In2P2S2TeSe5 (P1)
functional: PET-OMAD-S+D3(BJ) (machine-learned potential)
transverse speed of sound in a polycrystal: 1.679 km/s
elastic Debye temperature: 190.7 K

Heusler Pd2MnAl (Fm-3m)
functional: r2SCAN meta-GGA
permittivity at 633 nm (ε1): -5.5
permittivity at 633 nm (ε2): 7.1

rocksalt RbBr, neutral Br vacancy defect, q=0, unpaired electrons: 1
functional: HSE06 hybrid DFT
remark: this method missed its lab check
formation energy (against half a free Br2 molecule): 4.26 eV

BaPdCuGa (R3m), -3% biaxial strain in the (0001) plane
functional: PET-OMAD-S (machine-learned potential)
lowest optical phonon at the zone centre (negative if imaginary): 52.83 cm⁻¹

rhombohedral MoS$_2$ (0001) contacted by Ru (0001)
functional: r2SCAN+rVV10 with HSE06 band edges
remark: this method failed a lab check: a barrier's change between two metals on one substrate
electron barrier: 0.572 eV
hole barrier: 0.839 eV

SrAg2SiSe2S2 (C2)
functional: r2SCAN meta-GGA
electron density of states mass: 0.27 m_e
effective density of conduction states at 300 K: 3.5e+18 per cm³
distance to the next conduction band: 1.45 eV
hole mass: 0.40 m_e
hole density of states mass: 0.42 m_e
effective density of valence states at 300 K: 6.8e+18 per cm³

InSe/WSTe heterobilayer
functional: r2SCAN+rVV10
binding energy: 14.56 meV/Å²
spacing: 3.668 Å
interface dipole: 0.126 eV

AlVGe (Fdd2)
functional: r2SCAN meta-GGA
computed band gap: 0.00 eV

Mg$_2$SrN$_2$ (P-3m1), Li substitutional on Mg
functional: r2SCAN with HSE06 band edges
remark: further charges may be stable
transition level above valence band (0/-1): 0.49 eV
transition level below conduction band (0/-1): 2.42 eV

SnAg$_2$SeS$_2$ (Cmc2$_1$), hole carriers
functional: HSE06+SOC
Seebeck coefficient at 300 K (doping 1e+18 per cm³): 575 μV/K
Seebeck coefficient at 300 K (doping 1e+19 per cm³): 379 μV/K
Seebeck coefficient at 300 K (doping 1e+20 per cm³): 196 μV/K
Seebeck coefficient at 300 K (doping 1e+21 per cm³): 72 μV/K

Rh$_9$TiHf$_2$ (P4/mmm)
functional: r2SCAN meta-GGA
permittivity at 633 nm (ε1): -3.8
permittivity at 633 nm (ε2): 27

TaCa$_2$Na$_3$Se$_6$ (C2/m)
functional: r2SCAN+rVV10
field gradient Vzz (Ca): 0.28 ×10²¹ V/m²
field gradient's asymmetry (Ca): 0.15
quadrupole coupling size (Ca): 0.277 MHz
highest NQR line (Ca): 0.059 MHz
field gradient Vzz (Ta): -5.11 ×10²¹ V/m²
field gradient's asymmetry (Ta): 0.43

ordered SnAs$_{0.5}$P$_{0.5}$ (Amm2)
functional: r2SCAN meta-GGA
nearest neighbours (Sn–P): 2.61 Å
nearest neighbours (Sn–As): 2.70 Å

BSb (F-43m)
functional: BEEF-vdW
computed least direct gap: 2.31 eV

Al$_2$AgNaTe$_4$ (I-4)
functional: r2SCAN+rVV10
nearest neighbours (Al–Te): 2.61 Å
nearest neighbours (Ag–Te): 2.84 Å
nearest neighbours (Na–Te): 2.97 Å

rock-salt MnO (Fm-3m)
functional: revTPSS
computed band gap: 0.78 eV
measured: band gap 3.6 eV

TiPt$_2$Si (Cmcm)
functional: r2SCAN meta-GGA
reflectance (450 nm): 54 %
reflectance (550 nm): 56 %
reflectance (633 nm): 55 %
reflectance (650 nm): 55 %

Ti3TaFe2Ru6Ge4 (R-3m), double counting: fixed, bands: r2scan, kelvin: 600
functional: r2SCAN+DMFT at 600 K with a fixed double counting, paramagnetic
paramagnet's gap by DMFT: 0.0 eV
paramagnet's largest lasting local moment along one axis by DMFT: 0.69 μB
largest instantaneous local moment along one axis by DMFT: 1.74 μB

Ti$_3$Mg$_2$YS$_8$ (R-3m)
functional: HSE06 hybrid DFT
sizes of the largest moments within atomic spheres (Ti): 0.83 μB

PaNaCl$_6$ (R-3)
functional: r2SCAN+rVV10
energy above hull: 0.0 meV/atom
cohesive energy: 4.17 eV/atom
density: 3.46 g/cm³
formation energy with spin-orbit coupling: -2.198 eV/atom

ZrGaScZnN$_4$ (Pc)
functional: r2SCAN meta-GGA
energy of formation: -1.14 eV/atom

TiPt$_3$Na$_4$O$_8$ (C2/m)
functional: r2SCAN meta-GGA
energy above hull: 88 meV/atom
cohesive energy: 4.62 eV/atom
density: 7.30 g/cm³
formation energy with spin-orbit coupling: -1.577 eV/atom
cohesive energy with spin-orbit coupling: 4.52 eV/atom

Sr4Ca4Ti3Ge5O24 (P1), (100) surface
functional: r2SCAN meta-GGA
surface energy: 1.23 J/m2

Sc2TiInN (P4/mmm)
functional: r2SCAN meta-GGA
log moment slope with log volume: 2.06
hydrostatic bulk modulus: 121 GPa

CdZnCs$_4$Sb$_2$H$_2$ (Pm), +0.5% uniaxial strain along [001]
functional: DFT (PBEsol)
remark: doubtful
hole mass (harmonic mean over directions): 0.385 m_e

C$_{12}$H$_{12}$FeN$_{10}$O$_2$ (P2$_1$/c)
functional: r2SCAN+rVV10 shifted to the HSE06 gap
refractive index at long wavelengths: 1.90
electronic permittivity: 3.60
refractive index at 589 nm: 1.98
birefringence at long wavelengths: 0.567
birefringence at 589 nm: 0.687
Abbe number: 10

Mg$_{0.938}$Cu$_{0.062}$O (Fm-3m), configurationally random alloy
functional: HSE06 hybrid DFT
computed band gap: 3.29 eV

Mn$_3$Cr$_2$Ti (P4/mmm)
functional: r2SCAN+SOC
spin magnetisation: 0.33 T

Hf$_{0.5}$In$_{0.5}$O$_{1.5}$N$_{0.17}$/GaN stack
functional: dielectric-dependent PBE0
remark: a learned potential made the glass
computed insulator gap: 3.605 eV

RhFe$_4$ (R-3m)
functional: r2SCAN meta-GGA
density: 8.71 g/cm³

Ce3CoAlS7 (P63)
functional: r2SCAN meta-GGA
net moment: 0.43 μB/atom

Ca$_2$Sr$_3$Si$_2$N$_6$ (C2/c), negative charge carriers (e⁻)
functional: HSE06+SOC
Seebeck coefficient at 900 K (doping 1e+18 per cm³): -533 μV/K
Seebeck coefficient at 900 K (doping 1e+19 per cm³): -337 μV/K
Seebeck coefficient at 900 K (doping 1e+20 per cm³): -155 μV/K